trigonal lithium calcium aluminum fluoride LiCaAlF6 [P-31c] was studied in a hybrid's calculation of manganese's light (HSE06 ΔSCF on r2SCAN+U's structure, scaled to measurement), where its energy of Mn²⁺'s emission equals 2.456 eV.

Within a hybrid's calculation of manganese's light (HSE06 ΔSCF on r2SCAN+U's structure, scaled to measurement), triclinic Mg3Ca3Te2O12 [P1] is found to have an energy of Mn²⁺'s emission of 2.09 eV.